First-principles data

compound	symmetry	system	experiment	theory	volume per atom [Å^3/atom]
strontium monosilicide	Cmcm	-	volume 27.64 Å³/atom (diffraction)	PBE	27.9
cesium silver antimony chloride double perovskite	-	-	volume 30.32 Å³/atom (213 K, diffraction)	PBEsol	29.5
KNi$_2$Se$_2$	I4/mmm	-	volume 20.49 Å³/atom (300 K, diffraction)	r²SCAN+rVV10	19.7
B1 silver chloride	-	P21/m before relaxation	volume 21.33 Å³/atom (diffraction)	LDA	19.2
AlTeBr$_3$Cl$_4$	R3	-	-	r²SCAN+D4	32.1
BeZnSe$_2$	R3m	(0001) in-plane biaxial strain of +1%	-	PBEsol	19.9
LiTbO2	C2/m	-	-	r2SCAN	13.0
KFeO2	R32	-	KFeO2 (Pbca): volume 15.55 Å³/atom (diffraction)	r²SCAN+U	16.2